crystal; space group; case; theory; result; observed
Ba3 O2 P2 Se6; No. 164; -; DD-RSH-CAM+SOC; computed smallest direct gap 2.590 eV; -
Cu2CdGeSTe3; Cm; -; rSCAN; computed smallest direct gap 0.222 eV; -
In2Al5P6As; R3m; +0.75% biaxial strain in the (11-20) plane; HSE06 hybrid DFT; "computed smallest direct gap 2.651 eV; energy relative to the unstrained cell 1.288 meV/atom; mean in-plane stress, positive in tension 1.256 GPa"; -
MnAlSi; Pnma; -; HSE06 hybrid DFT; computed smallest direct gap 2.265 eV; -
Ba1 O3 Ti1(110) surface; No. 15; 15.1 Å film; optPBE-vdW; computed smallest direct gap 3.531 eV; bulk Ba1 O3 Ti1 (tetragonal, P4mm): smallest direct gap 3.13 eV (single crystal, 298 K, from k^2 extrapolation, optical absorption edge)
tetragonal Bi₄Ti₃O₁₂; -; at 2.5 GPa; r2SCAN0; computed smallest direct gap 4.937 eV; -
SrNiO3; P63mc; (10-10) surface, 4.6 Å film; HSE06 hybrid DFT; computed smallest direct gap 3.345 eV; -
C₂₄H₂₀Si; No. 114; +0.5% biaxial strain in the (110) plane; HSE06+D3; "computed smallest direct gap 5.175 eV; energy relative to the unstrained cell -0.062 meV/atom; mean in-plane stress, positive in tension 0.230 GPa"; -
Cl1 Li4 N1; No. 166; -; optB88-vdW; computed smallest direct gap 2.024 eV; -
NaAgCdGeO4; I-4; on the lattice of NaAgCdPbO4; HSE06 hybrid DFT; computed smallest direct gap 2.161 eV; -
Br3 I1 Mg1 Rb2; No. 71; at 1.5 GPa; HSE06 hybrid DFT; "computed smallest direct gap 4.919 eV; median energy of the optical transitions 9.383 eV"; -
RbAg2AuS2; C2/m; -0.8% biaxial strain in the (010) plane; r2SCAN meta-GGA; computed smallest direct gap 2.347 eV; -
Ge3 Se2 Te1(010) surface; No. 11; 4.0 Å film; HSE06 hybrid DFT; computed smallest direct gap 2.061 eV; -
SnSi2Ge2; Cm; at 0.5 GPa; HSE06 hybrid DFT; computed smallest direct gap 1.054 eV; -
Mg1 S4 Zn3; No. 215; -; HISS+SOC; computed smallest direct gap 4.097 eV; Zn0.75Mg0.25S (alloy, P63mc): band gap 3.95 eV (film, 300 K, optical transmission)
Al4 As4 Ga1 Sb1; No. 44; at 6 GPa; r2SCAN+SOC; computed smallest direct gap 1.004 eV; -